DFT results

At the r2SCAN with independent particles and HSE06's gap level, As1 P1 Se3 (space group P3) (gap: HSE06, wavelength: 589, thickness: 50) shows a polarization anisotropy of the absorption onset of 0.08 eV, an optical absorption coefficient α at 589 nm of 16.31 per μm, a theoretical maximum solar cell efficiency for a film 50 nm thick of 18.5 % and an IPA optical dielectric constant of 10.38. In the lab, Cu2O (Pn-3m) shows a band gap of 2.1 eV (298 K). According to AM05, cuprous oxide (space group Pn-3m) has a calculated bandgap energy of 0.5 eV. According to PBE+D3(BJ), Se substituting for P (site 5 of 6) in In4Ga3P6As (space group Cm) (1 in 12) (remark: doubtful: it includes the strain energy of another functional's geometry) has a substitution energy E_sub of 0.2 eV. According to r2SCAN+rVV10, As1 Ge1 K1 (space group P6_3mc) has a ρ_calc of 3.86 g/cc, a decomposition energy ΔE_d (compound minus competing phases) of 25 meV/atom and a cohesive energy per atom of 3.09 eV per atom. According to r2SCAN+rVV10, Cl2 O8 Zn1 (space group P2_1/c) has a min ω_opt(Γ) of 57 1/cm and a highest phonon frequency at Γ with the non-analytical term correction of 1280 1/cm. At the r2SCAN meta-GGA level, Al2 Cl1 O4 Yb1 (space group P4/mmm) shows a ρ_calc of 5.17 g/cc, a decomposition energy ΔE_d (compound minus competing phases) of 527 meV/atom and a cohesive energy per atom of 5.42 eV per atom. According to r2SCAN+U, Fe1 Lu2 Na2 O5 (space group P1) has a max. atomic moment of 3.29 μ_B, a volume magnetization μ_0M of 0.00 T and a min(E_non-FM) − E_FM of -71 meV per magnetic atom. At the r2SCAN linear response level, chalcopyrite manganese germanium diarsenide shows a linear-response magnon bandwidth W of 42 meV, a Weiss constant θ from linear-response J_ij of -454 K and a magnon velocity from linear response of 18.7 km/s. Experiment gives WS2 (P63/mmc) a smallest direct gap of 1.98 eV (300 K, A exciton transition energy, exciton binding not added). According to HSE06 hybrid DFT, tungsten disulfide (space group P31m) has a calculated smallest direct gap of 1.10 eV. According to r2SCAN+rVV10, potassium lanthanum sulfide (space group P6_3/mmc) has a min ω_opt(Γ) of 39 1/cm, a highest phonon frequency at Γ with the non-analytical term correction of 294 1/cm, a lowest polar phonon frequency of 154 1/cm and a static birefringence Δn(0) of 0.98. According to PET-OMAD-S (machine-learned potential), PbHCl (space group P4/nmm) has a V/N of 19 A^3/atom. At the HSE06 hybrid DFT level, orthorhombic calcium hydride shows a calculated smallest direct gap of 4.88 eV. At the r2SCAN meta-GGA level, Ag2 Cs1 F5 Na1 (space group P4/mmm) shows a ρ_calc of 5.29 g/cc, a decomposition energy ΔE_d (compound minus competing phases) of 44 meV/atom, a cohesive energy per atom of 3.35 eV per atom and a density of states at the Fermi level of 0.25 per eV per atom. According to DFT (PBEsol), hafnium silicate (space group I4_1/a) (on the lattice of HfGeO4) has a calculated minimum direct band gap of 4.714 eV. At the phonons alone in r2SCAN, at 300 K level, Li2 P1 Pt1 (space group F-43m) shows an electron λ_mfp (300 K, r2SCAN) of 2.5 nm. Experiment gives As1 Na1 Sr1 (P-62m) a volume of 27.04 Å³/atom (diffraction). At the r2SCAN+rVV10 level, As1 Na1 Sr1 (space group P-62m) shows a V/N of 27 A^3/atom.